{"formula": "CaCuP", "sg": "P6_3/mmc, no. 194", "xc": "DFT (r2SCAN)", "minimum optical phonon frequency ω_min at the Γ point (imaginary modes negative) [1/cm]": 107.9, "mean linear expansion coefficient α at 300 K [×10⁻⁶ K⁻¹]": 12.85, "average Grüneisen parameter at 300 K": 1.426, "Cp (300 K) [J/(mol K)]": 70.20, "S at 298.15 K [J/(mol K)]": 87.87}
{"formula": "Al2As3Ga", "sg": "C222_1, no. 20", "xc": "DFT (PBEsol)", "minimum optical phonon frequency ω_min at the Γ point (imaginary modes negative) [1/cm]": 73.17, "average high-frequency dielectric constant": 10.74, "mean linear expansion coefficient α at 300 K [×10⁻⁶ K⁻¹]": 4.549, "average Grüneisen parameter at 300 K": 0.597, "Cp (300 K) [J/(mol K)]": 135.12, "S at 298.15 K [J/(mol K)]": 176.52}
{"formula": "AuTa3", "sg": "P4/mmm, no. 123", "xc": "DFT (r2SCAN)", "minimum optical phonon frequency ω_min at the Γ point (imaginary modes negative) [1/cm]": 100.7, "mean linear expansion coefficient α at 300 K [×10⁻⁶ K⁻¹]": 7.739, "average Grüneisen parameter at 300 K": 2.075, "Cp (300 K) [J/(mol K)]": 100.76, "S at 298.15 K [J/(mol K)]": 169.08}
{"formula": "RuW3", "sg": "Pm-3n, no. 223", "xc": "PET-OMAD-S (machine-learned potential)", "minimum optical phonon frequency ω_min at the Γ point (imaginary modes negative) [1/cm]": 80.23, "mean linear expansion coefficient α at 300 K [×10⁻⁶ K⁻¹]": 6.554, "average Grüneisen parameter at 300 K": 2.210, "Cp (300 K) [J/(mol K)]": 97.08, "S at 298.15 K [J/(mol K)]": 150.60}
{"formula": "B3P2Sb", "sg": "P3m1, no. 156", "xc": "PET-OMAD-S (machine-learned potential)", "minimum optical phonon frequency ω_min at the Γ point (imaginary modes negative) [1/cm]": 71.40, "mean linear expansion coefficient α at 300 K [×10⁻⁶ K⁻¹]": 2.554, "average Grüneisen parameter at 300 K": 0.519, "Cp (300 K) [J/(mol K)]": 99.36, "S at 298.15 K [J/(mol K)]": 93.06}
{"formula": "AgBaSb", "sg": "P-6m2, no. 187", "xc": "DFT (PBEsol)", "minimum optical phonon frequency ω_min at the Γ point (imaginary modes negative) [1/cm]": 64.90, "mean linear expansion coefficient α at 300 K [×10⁻⁶ K⁻¹]": 15.13, "linear thermal expansion coefficient perpendicular to the c axis at 300 K [×10⁻⁶ K⁻¹]": 11.82, "linear thermal expansion coefficient parallel to the c axis at 300 K [×10⁻⁶ K⁻¹]": 21.76, "average Grüneisen parameter at 300 K": 1.500, "Cp (300 K) [J/(mol K)]": 75.21}
{"formula": "CuMoPtW", "sg": "Pmmm, no. 47", "xc": "DFT (PBEsol)", "minimum optical phonon frequency ω_min at the Γ point (imaginary modes negative) [1/cm]": 99.69, "mean linear expansion coefficient α at 300 K [×10⁻⁶ K⁻¹]": 8.112, "average Grüneisen parameter at 300 K": 2.346, "Cp (300 K) [J/(mol K)]": 98.92, "S at 298.15 K [J/(mol K)]": 142.44}
{"formula": "gray arsenic (As)", "sg": "R-3m, no. 166", "xc": "DFT (PBEsol)", "minimum optical phonon frequency ω_min at the Γ point (imaginary modes negative) [1/cm]": 157.8, "mean linear expansion coefficient α at 300 K [×10⁻⁶ K⁻¹]": 11.37, "linear thermal expansion coefficient perpendicular to the c axis at 300 K [×10⁻⁶ K⁻¹]": 5.986, "linear thermal expansion coefficient parallel to the c axis at 300 K [×10⁻⁶ K⁻¹]": 22.13, "average Grüneisen parameter at 300 K": 0.951, "Cp (300 K) [J/(mol K)]": 24.01, "observed": "linear thermal expansion coefficient = 15.5 10⁻⁶/K (300 K), linear thermal expansion coefficient = 3 10⁻⁶/K (A7, in the basal plane), linear thermal expansion coefficient = 44.3 10⁻⁶/K (powder, along c, 301 to 473 K, X-ray diffraction), Grüneisen parameter = 1.44 (298 K), heat capacity = 24.6 J/(mol K) (298.15 K, evaluated compilation)"}
{"formula": "otavite (cadmium carbonate) (CdCO3)", "sg": "R-3c, no. 167", "case": "at 4.5 GPa", "xc": "DFT (PBEsol)", "minimum optical phonon frequency ω_min at the Γ point (imaginary modes negative) [1/cm]": 67.33, "mean linear expansion coefficient α at 300 K [×10⁻⁶ K⁻¹]": 5.811, "average Grüneisen parameter at 300 K": 0.817, "Cp (300 K) [J/(mol K)]": 80.50, "S at 298.15 K [J/(mol K)]": 95.00, "observed": "CdCO3 (R-3c) at ambient pressure: heat capacity = 82 J/(mol K) (298 K), standard entropy = 25.2 cal/(mol K) (298 K); CdCO3 (calcite type, R-3c) at ambient pressure: linear thermal expansion coefficient = 18.98 10⁻⁶/K (along c, 298 K)"}
{"formula": "TaW", "sg": "P4/nmm, no. 129", "xc": "DFT (r2SCAN)", "minimum optical phonon frequency ω_min at the Γ point (imaginary modes negative) [1/cm]": 120.1, "mean linear expansion coefficient α at 300 K [×10⁻⁶ K⁻¹]": 5.200, "average Grüneisen parameter at 300 K": 1.657, "Cp (300 K) [J/(mol K)]": 48.96, "S at 298.15 K [J/(mol K)]": 69.72}
{"formula": "CHfOZr", "sg": "P4/mmm, no. 123", "xc": "DFT (PBEsol)", "minimum optical phonon frequency ω_min at the Γ point (imaginary modes negative) [1/cm]": 162.5, "mean linear expansion coefficient α at 300 K [×10⁻⁶ K⁻¹]": 7.733, "linear thermal expansion coefficient perpendicular to the c axis at 300 K [×10⁻⁶ K⁻¹]": 8.724, "linear thermal expansion coefficient parallel to the c axis at 300 K [×10⁻⁶ K⁻¹]": 5.751, "average Grüneisen parameter at 300 K": 2.012, "Cp (300 K) [J/(mol K)]": 82.52}
{"formula": "α-boron (B)", "xc": "DFT (PBEsol)", "minimum optical phonon frequency ω_min at the Γ point (imaginary modes negative) [1/cm]": 489.1, "mean linear expansion coefficient α at 300 K [×10⁻⁶ K⁻¹]": 3.408, "linear thermal expansion coefficient perpendicular to the c axis at 300 K [×10⁻⁶ K⁻¹]": 3.642, "linear thermal expansion coefficient parallel to the c axis at 300 K [×10⁻⁶ K⁻¹]": 2.939, "average Grüneisen parameter at 300 K": 0.881, "Cp (300 K) [J/(mol K)]": 10.95, "observed": "B (phase not stated): linear thermal expansion coefficient = 5 10⁻⁶/K (296 K, boron fibre, density 2.4 g/cm3); B (β, R-3m): linear thermal expansion coefficient = 5 10⁻⁶/K (273 to 373 K), Grüneisen parameter = 1 (high-temperature limit, thermal expansion data); B (β-rhombohedral, R-3m): heat capacity = 11.1 J/(mol K) (single crystal, 298 K)"}
{"formula": "Cu2Si2Y", "sg": "I4/mmm, no. 139", "xc": "DFT (r2SCAN)", "minimum optical phonon frequency ω_min at the Γ point (imaginary modes negative) [1/cm]": 123.0, "mean linear expansion coefficient α at 300 K [×10⁻⁶ K⁻¹]": 11.25, "average Grüneisen parameter at 300 K": 1.749, "Cp (300 K) [J/(mol K)]": 114.90, "S at 298.15 K [J/(mol K)]": 140.55}
{"formula": "Al3As3GaP", "sg": "R3m, no. 160", "xc": "DFT (PBEsol)", "minimum optical phonon frequency ω_min at the Γ point (imaginary modes negative) [1/cm]": 58.77, "mean linear expansion coefficient α at 300 K [×10⁻⁶ K⁻¹]": 4.434, "linear thermal expansion coefficient perpendicular to the c axis at 300 K [×10⁻⁶ K⁻¹]": 4.604, "linear thermal expansion coefficient parallel to the c axis at 300 K [×10⁻⁶ K⁻¹]": 4.092, "average Grüneisen parameter at 300 K": 0.602, "Cp (300 K) [J/(mol K)]": 176.64}
{"formula": "NbRuTaW", "sg": "F-43m, no. 216", "xc": "DFT (PBEsol)", "minimum optical phonon frequency ω_min at the Γ point (imaginary modes negative) [1/cm]": 149.2, "mean linear expansion coefficient α at 300 K [×10⁻⁶ K⁻¹]": 5.787, "average Grüneisen parameter at 300 K": 1.836, "Cp (300 K) [J/(mol K)]": 96.48, "S at 298.15 K [J/(mol K)]": 130.52}
{"formula": "Al5As2P3", "sg": "I-4m2, no. 119", "xc": "DFT (r2SCAN)", "minimum optical phonon frequency ω_min at the Γ point (imaginary modes negative) [1/cm]": 82.05, "mean linear expansion coefficient α at 300 K [×10⁻⁶ K⁻¹]": 3.299, "average Grüneisen parameter at 300 K": 0.515, "Cp (300 K) [J/(mol K)]": 210.9, "S at 298.15 K [J/(mol K)]": 233.7}
{"formula": "HfO8SiSn2", "sg": "Cmm2, no. 35", "xc": "PET-OMAD-S (machine-learned potential)", "minimum optical phonon frequency ω_min at the Γ point (imaginary modes negative) [1/cm]": 97.34, "mean linear expansion coefficient α at 300 K [×10⁻⁶ K⁻¹]": 4.085, "average Grüneisen parameter at 300 K": 0.952, "Cp (300 K) [J/(mol K)]": 218.9, "S at 298.15 K [J/(mol K)]": 202.2}
{"formula": "InAl3P3As", "sg": "Pmm2", "xc": "DFT (PBEsol)", "minimum optical phonon frequency ω_min at the Γ point (imaginary modes negative) [1/cm]": 70.11, "mean linear expansion coefficient α at 300 K [×10⁻⁶ K⁻¹]": 3.345, "average Grüneisen parameter at 300 K": 0.486, "Cp (300 K) [J/(mol K)]": 172.48, "S at 298.15 K [J/(mol K)]": 205.28}
{"formula": "AsBInP", "sg": "Pmm2, no. 25", "xc": "DFT (r2SCAN)", "minimum optical phonon frequency ω_min at the Γ point (imaginary modes negative) [1/cm]": 90.73, "mean linear expansion coefficient α at 300 K [×10⁻⁶ K⁻¹]": 5.910, "average Grüneisen parameter at 300 K": 0.883, "Cp (300 K) [J/(mol K)]": 84.48, "S at 298.15 K [J/(mol K)]": 99.24}
{"formula": "ScAgSe2", "sg": "P-421m", "xc": "DFT (PBEsol)", "minimum optical phonon frequency ω_min at the Γ point (imaginary modes negative) [1/cm]": 49.60, "mean linear expansion coefficient α at 300 K [×10⁻⁶ K⁻¹]": 14.38, "linear thermal expansion coefficient perpendicular to the c axis at 300 K [×10⁻⁶ K⁻¹]": 29.61, "linear thermal expansion coefficient parallel to the c axis at 300 K [×10⁻⁶ K⁻¹]": -16.09, "average Grüneisen parameter at 300 K": 1.547, "Cp (300 K) [J/(mol K)]": 97.56}
{"formula": "spinel titanium disulfide (TiS2)", "xc": "DFT (r2SCAN)", "minimum optical phonon frequency ω_min at the Γ point (imaginary modes negative) [1/cm]": 31.23, "mean linear expansion coefficient α at 300 K [×10⁻⁶ K⁻¹]": 16.02, "average Grüneisen parameter at 300 K": 1.389, "Cp (300 K) [J/(mol K)]": 67.98, "S at 298.15 K [J/(mol K)]": 77.91, "observed": "TiS2 (C6, P-3m1): linear thermal expansion coefficient = 19.4 10⁻⁶/K (along c, 298 K, Ti1+xS2, x near 0); TiS2 (P-3m1): heat capacity = 67.9 J/(mol K) (298.15 K), standard entropy = 18.73 cal/(mol K) (298.16 K, includes 1.38 cal/mol/K extrapolated below 54 K, low-temperature calorimetry)"}
{"formula": "Al2GaP3", "sg": "Imm2, no. 44", "xc": "DFT (PBEsol)", "minimum optical phonon frequency ω_min at the Γ point (imaginary modes negative) [1/cm]": 111.7, "average high-frequency dielectric constant": 9.036, "mean linear expansion coefficient α at 300 K [×10⁻⁶ K⁻¹]": 3.475, "average Grüneisen parameter at 300 K": 0.524, "Cp (300 K) [J/(mol K)]": 126.36, "S at 298.15 K [J/(mol K)]": 138.00}
{"formula": "Al3Co2Ru", "sg": "P4/mmm, no. 123", "xc": "DFT (r2SCAN)", "minimum optical phonon frequency ω_min at the Γ point (imaginary modes negative) [1/cm]": 150.5, "mean linear expansion coefficient α at 300 K [×10⁻⁶ K⁻¹]": 8.070, "average Grüneisen parameter at 300 K": 1.626, "Cp (300 K) [J/(mol K)]": 132.42, "S at 298.15 K [J/(mol K)]": 131.16}
{"formula": "B2Ba2O6Sr", "sg": "R-3m, no. 166", "xc": "PET-OMAD-S (machine-learned potential)", "minimum optical phonon frequency ω_min at the Γ point (imaginary modes negative) [1/cm]": 76.29, "mean linear expansion coefficient α at 300 K [×10⁻⁶ K⁻¹]": 8.971, "average Grüneisen parameter at 300 K": 1.003, "Cp (300 K) [J/(mol K)]": 199.4, "S at 298.15 K [J/(mol K)]": 252.3}
{"formula": "CaMgSe2", "sg": "R-3m, no. 166", "xc": "DFT (r2SCAN)", "minimum optical phonon frequency ω_min at the Γ point (imaginary modes negative) [1/cm]": 116.6, "mean linear expansion coefficient α at 300 K [×10⁻⁶ K⁻¹]": 15.57, "linear thermal expansion coefficient perpendicular to the c axis at 300 K [×10⁻⁶ K⁻¹]": 16.00, "linear thermal expansion coefficient parallel to the c axis at 300 K [×10⁻⁶ K⁻¹]": 14.70, "average Grüneisen parameter at 300 K": 1.625, "Cp (300 K) [J/(mol K)]": 96.80}
{"formula": "Sc2SbSe", "sg": "P4/mmm", "xc": "DFT (PBEsol)", "minimum optical phonon frequency ω_min at the Γ point (imaginary modes negative) [1/cm]": 62.68, "mean linear expansion coefficient α at 300 K [×10⁻⁶ K⁻¹]": 13.99, "linear thermal expansion coefficient perpendicular to the c axis at 300 K [×10⁻⁶ K⁻¹]": 14.18, "linear thermal expansion coefficient parallel to the c axis at 300 K [×10⁻⁶ K⁻¹]": 13.60, "average Grüneisen parameter at 300 K": 1.841, "Cp (300 K) [J/(mol K)]": 98.20}
{"formula": "RhAs2", "sg": "P21/c", "xc": "PET-OMAD-S (machine-learned potential)", "minimum optical phonon frequency ω_min at the Γ point (imaginary modes negative) [1/cm]": 90.17, "mean linear expansion coefficient α at 300 K [×10⁻⁶ K⁻¹]": 7.946, "average Grüneisen parameter at 300 K": 1.442, "Cp (300 K) [J/(mol K)]": 69.90, "S at 298.15 K [J/(mol K)]": 86.31}
{"formula": "monoclinic silver carbonate (Ag2CO3)", "case": "at 8 GPa", "xc": "DFT (PBEsol)", "minimum optical phonon frequency ω_min at the Γ point (imaginary modes negative) [1/cm]": 19.46, "mean linear expansion coefficient α at 300 K [×10⁻⁶ K⁻¹]": 9.728, "average Grüneisen parameter at 300 K": 1.109, "Cp (300 K) [J/(mol K)]": 106.32, "S at 298.15 K [J/(mol K)]": 145.80, "observed": "Ag2CO3 (P21/m) at ambient pressure: heat capacity = 26.677 cal/(mol K) (298 K), standard entropy = 167.5 J/(mol K) (298 K)"}
{"formula": "Li2PtSb", "sg": "F-43m, no. 216", "xc": "PET-OMAD-S (machine-learned potential)", "minimum optical phonon frequency ω_min at the Γ point (imaginary modes negative) [1/cm]": 121.8, "mean linear expansion coefficient α at 300 K [×10⁻⁶ K⁻¹]": 17.66, "average Grüneisen parameter at 300 K": 1.862, "Cp (300 K) [J/(mol K)]": 92.16, "S at 298.15 K [J/(mol K)]": 127.24}
{"formula": "WMo", "sg": "Cmmm", "xc": "DFT (PBEsol)", "minimum optical phonon frequency ω_min at the Γ point (imaginary modes negative) [1/cm]": 144.7, "mean linear expansion coefficient α at 300 K [×10⁻⁶ K⁻¹]": 4.737, "average Grüneisen parameter at 300 K": 1.696, "Cp (300 K) [J/(mol K)]": 47.88, "S at 298.15 K [J/(mol K)]": 61.38}
{"formula": "AgPdY2", "sg": "Fm-3m, no. 225", "xc": "DFT (PBEsol)", "minimum optical phonon frequency ω_min at the Γ point (imaginary modes negative) [1/cm]": 58.45, "mean linear expansion coefficient α at 300 K [×10⁻⁶ K⁻¹]": 14.04, "average Grüneisen parameter at 300 K": 1.955, "Cp (300 K) [J/(mol K)]": 102.12, "S at 298.15 K [J/(mol K)]": 188.16}
{"formula": "LuPtSi", "sg": "Pnma, no. 62", "xc": "PET-OMAD-S (machine-learned potential)", "minimum optical phonon frequency ω_min at the Γ point (imaginary modes negative) [1/cm]": 70.97, "mean linear expansion coefficient α at 300 K [×10⁻⁶ K⁻¹]": 10.15, "average Grüneisen parameter at 300 K": 1.885, "Cp (300 K) [J/(mol K)]": 71.67, "S at 298.15 K [J/(mol K)]": 112.02}